Calculated properties

Crystal  Space group  System  lab value  Theory  Remark  Result
Sr2YRh4Sn3  P-4m2, No. 115  -  -  DFT (r2SCAN)  -  electric field gradient V_zz at Sr 1.79 ×10²¹ V/m²; quadrupole asymmetry parameter for strontium 0.65; magnitude of the Sr quadrupole coupling constant 13.2 MHz; position of the highest-frequency peak in the strontium NQR spectrum 2.12 MHz; electric field gradient V_zz at Y 9.10 ×10²¹ V/m²; quadrupole asymmetry parameter for yttrium 0.00
ScMgCu4  F-43m, No. 216  -  -  DFT (r2SCAN)  -  unscreened Drude plasma energy 4.75 eV; energy of the lowest plasmon mode 12.15 eV; −ε_1/ε_2 at 633 nm 0.60; solar-weighted absorptance of an optically thick sample 31 %; T_vis of a 10 nm film 29 %; avg. Im ε_inter for λ from 800 to 2500 nm 52
cubic TiIr3(100) with a body-centered cubic Na(100) overlayer  -  -  -  r2SCAN+rVV10  -  W_sep 1.89 J/m2; shortest distance across the interface 2.85 Å; work function of Na minus that of TiIr3 -2.45 eV
Na5AgAs2  P63/mmc  -  -  r2SCAN+rVV10  -  hull distance 34 meV atom⁻¹; E_coh 2.33 eV atom⁻¹; crystal density 3.13 g cm⁻³
Ba2LaAcO4Br2  Amm2  on the lattice of Ba2LaAcO4I2  -  DFT (r2SCAN)  -  median optical excitation energy 8.379 eV
MgNiCrO(PO4)2  Pnma  -  -  r2SCAN+U  -  hull distance 52 meV atom⁻¹; crystal density 3.61 g cm⁻³
SrYF5  C2/c, No. 15  -  -  DFT (r2SCAN)  -  stiffness coefficient c11 153 GPa; stiffness coefficient c12 51.2 GPa; stiffness coefficient c13 68.0 GPa; stiffness coefficient c22 150 GPa; stiffness coefficient c23 55.0 GPa; stiffness coefficient c33 113 GPa
VMo3O11F  P1, No. 1  -  -  r2SCAN+U  -  crystal density 4.25 g cm⁻³; energy above the convex hull of competing phases 16 meV atom⁻¹
HfO2  Pca21  Al on Hf's site next to F on O's site  -  PBE0  -  donor level (1+/0) above E_v 1.04 eV; transition level (0/2−) above E_v 5.97 eV
MgLa2HfO6  P21/c, No. 14  N_O defect (site 3 of 3), x_N = 8.33%  -  mBJ  -  total spin moment m_s of the cell 1 μB; maximum site-projected spin moment 0.549 μB
Ta2MoO8  Cmm2, No. 35  under +2.25% shear between [010] and [001]  -  DFT (r2SCAN)  -  minimum first-shell distance around O 1.716 Å; maximum first-shell O–neighbour separation r_max 2.214 Å
B2 TiAu  -  -  TiAu (orthorhombic Pmma): ordered moment 0.15 μB (for Ti, neutron diffraction)  DFT (PBEsol)  -  density of states within about 0.2 eV of the Fermi energy 1.420 states/eV per atom; Fermi velocity averaged over the Fermi surface 2.738 10⁵ m/s; spin polarization near the Fermi level 25.19 %; maximum site-projected spin moment 0.513 μB
SrAl4O7  C2/c  -  SrAl4O7 (C2/c): optical gap 5.11 eV (powder, doped with 15% Dy3+, combustion synthesis, UV absorption)  CAM-B3LYP  -  calculated E_g (direct) 8.849 eV
MgAg2SiSe4  I-42m  +1.5% uniaxial strain along [001]  -  DFT (PBEsol)  -  min. optical phonon freq. at Γ (imag. as negative) 35.18 1/cm
SrPa2N4  Cmcm, No. 63  -  -  r2SCAN shifted to the HSE06 gap  -  refractive index n (λ → ∞) 2.66; optical dielectric constant 7.09; refractive index at a wavelength of 589 nm 2.87; zero-frequency electronic birefringence Δn(0) 0.023; refractive-index anisotropy at 589 nm 0.057; E_onset (direct absorption, α = 1/μm) 2.58 eV
C3H5N3O5Sr  Ima2  -  -  r2SCAN+rVV10  -  hull distance 31 meV atom⁻¹; E_coh 5.00 eV atom⁻¹; crystal density 2.72 g cm⁻³
CoPt3  Pm-3m  +1.5% uniaxial strain along [110], other dimensions held  -  MACE-MPA-0 (machine-learned potential)  -  strain-induced change in total energy 3.800 meV atom⁻¹; uniaxial stress (tension positive) 5.343 GPa
SrCaZnAl  F-43m, No. 216  -  -  DFT (r2SCAN)  -  Zn 3d PDOS per atom integrated over occupied states 10; DOS-weighted average of E − E_F over occupied Zn 3d states -7.14 eV; Al 3p PDOS per atom integrated over occupied states 3.3; DOS-weighted average of E − E_F over occupied Al 3p states -0.98 eV
Ta3SBr7  Cm  -  -  r2SCAN+SOC  The undoped crystal's own electrons and holes change the coefficient by 10 μV/K or more up to 10¹⁸ per cm³ at 600 K and up to 10¹⁹ at 900 K, and the second set's often at heavier doping and lower temperature too. Those values, of which some even have their sign reversed, hang on the gap, and on giving electrons and holes the same relaxation time. r2SCAN usually makes a gap too narrow. HSE06 gives these bands a gap of 1.58 eV; The holes are so heavy that they may hop rather than move in bands, which the calculation assumes  Seebeck coefficient at zero doping and 600 K with 1/τ(E) ∝ DOS(E) -706 uV/K; Seebeck coefficient at zero doping and 900 K with 1/τ(E) ∝ DOS(E) -490 uV/K
strontium nitrate  Fdd2, No. 43  -  Sr(NO3)2 (Pa-3): refractive index 1.567 (at 589.3 nm, 293 K); Sr(NO3)2 (cubic, Pa-3): refractive index 1.5878 (at 589 nm)  r2SCAN shifted to the HSE06 gap  -  refractive index n_a at 589 nm 1.72; refractive index along the b axis at 589 nm 1.70; refractive index for 589 nm light polarised parallel to the c-axis 1.51
(10-11) nickel trifluoride surface  R-3, No. 148  terminated by a half layer of Ni, with F beneath  -  r2SCAN+U  The electron affinity lies outside the usual range, so it may be wrong  local magnetic moment of the topmost Ni atoms 1.73 μB
CaPd9Bi2  P4/mmm, No. 123  -  -  DFT (r2SCAN)  -  K_0 131 GPa
Bi3InSe6  Pm  -  -  r2SCAN+rVV10  -  V/N 28 Å^3/atom
InAlPSb  P21/m, No. 11  -  -  PET-OMat-S (machine-learned potential)  -  modulus of rigidity (Hill average) 20.43 GPa; aggregate Young's modulus Y (VRH) 53.80 GPa; Poisson's ratio (Voigt–Reuss–Hill average) 0.317; polycrystalline longitudinal sound velocity 3.829 km/s; transverse elastic wave velocity in the polycrystal 1.983 km/s; Debye temperature Θ_D from the average sound velocity 230.6 K